Simulation summary

compound, symmetry, system, method, result, measured
trigonal Cd5MgSe4Te2, P3m1, -0.8% [11-20] uniaxial strain, r²SCAN, calculated minimum direct energy gap 0.634 eV, -
cubic ordered Mg0.25Cd0.75O, P-43m, -, HSE06, calculated minimum direct energy gap 1.826 eV, -
MgCd3S3Se, P3m1, +2.4% biaxial strain in the (0001) plane, SCAN0, calculated minimum direct energy gap 2.945 eV, -
FrAg2CuTe2, C2/m, on the lattice of FrAg2CuSe2, DD-RSH-CAM, calculated minimum direct energy gap 3.409 eV, -
orthorhombic Ba2Sc2O5, Pbam, -, GLLB-SC, calculated minimum direct energy gap 6.055 eV, -
delafossite silver gallium oxide, R-3m, -, SCAN0, calculated minimum direct energy gap 4.649 eV, "AgGaO2 (β, Pna21): band gap 2.1 eV"
hexagonal zinc sulphide, P63mc, "biaxial ε∥ = +3%, (0001) plane", HSE06, calculated minimum direct energy gap 3.020 eV, "unstrained ZnS (sphalerite, F-43m): band gap 3.6 eV"
monoclinic K2Al2S3Te, C2, -, HSE06, calculated minimum direct energy gap 4.219 eV, -
cubic perovskite KTO, -, +1.2% [001] uniaxial strain, PBEsol, calculated minimum direct energy gap 2.718 eV, "unstrained KTaO3 (Pm-3m): smallest direct gap 4.35 eV (single crystal, spectroscopic ellipsometry)"
stillwellite-type SrBPO5, P3221, -, LC-ωPBE, calculated minimum direct energy gap 13.19 eV; median optical excitation energy 21.53 eV, -
La2SnO5, Pbam, "(010) surface, 9.7 Å film", PBEsol+D3, calculated minimum direct energy gap 2.229 eV, -
CdFe2O4, Imma, -, HSE03, calculated minimum direct energy gap 2.317 eV; isotropic shear modulus μ (Hill approximation) 65.73 GPa; aggregate Young's modulus Y (VRH) 175.4 GPa; largest on-site spin moment 4.116 μ_B; Poisson's ratio (Hill) 0.334; polycrystalline P-wave velocity 6.709 km/s, "CdFe2O4 (alloy, Fd-3m): smallest direct gap 2.1 eV (film, 130 nm, optical absorption)"
orthorhombic Rb2PbTe2, Ibam, "biaxial ε∥ = +0.75%, (001) plane", PBEsol, calculated minimum direct energy gap 1.527 eV, -
hexagonal calcium cyanamide, P63/mmc, -, revM06, calculated minimum direct energy gap 6.136 eV, -
cubic Au3TaTe4, P-43m, -, HSE06, calculated minimum direct energy gap 1.994 eV, -
monoclinic Mg2CdO3, Cc, "(010) slab, t_film = 5.0 Å", PBEsol, calculated minimum direct energy gap 1.923 eV, -
In4Al3P6Sb, Cm, -, optB88-vdW, calculated minimum direct energy gap 1.113 eV, -
BaSCl, C2/m, -, DD-RSH-CAM, calculated minimum direct energy gap 4.399 eV, -
tetragonal scandium niobate, P-4m2, -, TPSS, calculated minimum direct energy gap 2.064 eV, "ScNbO4 (monoclinic wolframite-type, P2/c): band gap 4.8 eV (powder, UV-vis diffuse reflectance)"
triclinic ZnTlAlSe3Te, P1, "biaxial ε∥ = -1.5%, (001) plane", GLLB-SC, calculated minimum direct energy gap 1.140 eV, -
monoclinic C2MgN2Se2, P21/c, at a pressure of 1.5 GPa, HSE06+D3, calculated minimum direct energy gap 4.057 eV, -
tetragonal Rb2AsCl5, I4mm, -, HISS, calculated minimum direct energy gap 4.787 eV, -
rhombohedral SrSnTe2, R-3m, -, HLE17, calculated minimum direct energy gap 1.811 eV, -
AgAuCl4, C2/m, -, rev-vdW-DF2, calculated minimum direct energy gap 0.832 eV, -